DFT results

DFT (r2SCAN) predicts that Fr2LiPd3F12 in R-3m has a V/N of 16.5 Å^3/atom.
rVV10 gives ordered TiS0.5Se1.5 in P-3m1, trigonal a V/N of 21.8 Å^3/atom.
DFT (PBEsol) predicts that W2Al in I4/mcm has a V/N of 15.1 Å^3/atom.
DFT (r2SCAN) predicts that tetragonal thallium indium ditelluride in I4/mcm, tetragonal has a V/N of 34.1 Å^3/atom. When TlInTe2 (I4/mcm) is measured, the volume is 32.38 Å³/atom (diffraction).
r2SCAN+rVV10 gives GeS (germanium monosulfide) in R3m, rhombohedral a V/N of 20.6 Å^3/atom. As measured, GeS (Pnma) has a volume of 20.54 Å³/atom (diffraction).
DFT (r2SCAN) gives Ag4Au3Cd4 in Immm, orthorhombic a V/N of 18.3 Å^3/atom.
r2SCAN+rVV10 gives C10H10B2N4 in P21/m, monoclinic a V/N of 9.9 Å^3/atom.
DFT (r2SCAN) predicts that Ca6Pb2N in Fm-3m has a V/N of 27.4 Å^3/atom.
DFT (PBEsol) gives CsAg in Pm-3m, cubic a V/N of 40.1 Å^3/atom.
DFT (r2SCAN) gives ScV3O9 in C2/c, monoclinic a V/N of 16.4 Å^3/atom.
DFT (r2SCAN) gives GdAg18Rh5F36 in P-1, triclinic a V/N of 14.0 Å^3/atom.
DFT (r2SCAN) gives Sr2AuSb in Fm-3m, cubic a V/N of 30.7 Å^3/atom.